[MACE-MPA-0 (machine-learned potential)] ZrAuZn2 in Fm-3m: longitudinal acoustic velocity (polycrystalline average) = 4.291 km s⁻¹, isotropic aggregate V_S = 2.225 km s⁻¹, Debye temperature derived from elastic moduli = 289.0 K
[GGA-PBEsol] Zr3NbFe4P4 in Pm: longitudinal acoustic velocity (polycrystalline average) = 7.429 km s⁻¹, isotropic aggregate V_S = 4.276 km s⁻¹, Debye temperature derived from elastic moduli = 597.3 K
[GGA-PBEsol] V16ON in Cmmm: longitudinal acoustic velocity (polycrystalline average) = 6.984 km s⁻¹, isotropic aggregate V_S = 3.349 km s⁻¹, Debye temperature derived from elastic moduli = 488.1 K
[SevenNet-l3i5 (machine-learned potential)] Cs6OTe2 in Fm-3m: longitudinal acoustic velocity (polycrystalline average) = 2.212 km s⁻¹, isotropic aggregate V_S = 1.185 km s⁻¹, Debye temperature derived from elastic moduli = 112.0 K
[GGA-PBEsol] Sc2FeC2 in C2/m: longitudinal acoustic velocity (polycrystalline average) = 7.373 km s⁻¹, isotropic aggregate V_S = 4.090 km s⁻¹, Debye temperature derived from elastic moduli = 582.6 K
[GGA-PBEsol] Al3As2N in Cmc21: longitudinal acoustic velocity (polycrystalline average) = 6.613 km s⁻¹, isotropic aggregate V_S = 3.618 km s⁻¹, Debye temperature derived from elastic moduli = 462.2 K
[EAM (force field)] TaAgCu4 in F-43m: longitudinal acoustic velocity (polycrystalline average) = 4.218 km s⁻¹, isotropic aggregate V_S = 2.172 km s⁻¹, Debye temperature derived from elastic moduli = 303.3 K
[MACE-MPA-0 (machine-learned potential)] CaLaZnIn in F-43m: longitudinal acoustic velocity (polycrystalline average) = 3.763 km s⁻¹, isotropic aggregate V_S = 2.161 km s⁻¹, Debye temperature derived from elastic moduli = 236.0 K
[r²SCAN] NbVCrCo in I4/mmm (remark: doubtful): longitudinal acoustic velocity (polycrystalline average) = 5.692 km s⁻¹, isotropic aggregate V_S = 2.764 km s⁻¹, Debye temperature derived from elastic moduli = 387.6 K
[GGA-PBEsol] Ga5NP3As in Imm2: longitudinal acoustic velocity (polycrystalline average) = 5.886 km s⁻¹, isotropic aggregate V_S = 3.374 km s⁻¹, Debye temperature derived from elastic moduli = 421.8 K
[GGA-PBEsol] cubic antiperovskite Sr3SiO: longitudinal acoustic velocity (polycrystalline average) = 5.104 km s⁻¹, isotropic aggregate V_S = 3.159 km s⁻¹, Debye temperature derived from elastic moduli = 355.8 K
[EAM (force field)] L12 TiAl3 in Pm-3m: longitudinal acoustic velocity (polycrystalline average) = 5.056 km s⁻¹, isotropic aggregate V_S = 2.688 km s⁻¹, Debye temperature derived from elastic moduli = 348.0 K [observed: TiAl3 (I4/mmm): Debye temperature = 681 K (single crystal, 295 K, from elastic constants, ultrasonic velocities)]
[SevenNet-0 (machine-learned potential)] B2 CaHg: longitudinal acoustic velocity (polycrystalline average) = 2.769 km s⁻¹, isotropic aggregate V_S = 1.390 km s⁻¹, Debye temperature derived from elastic moduli = 153.6 K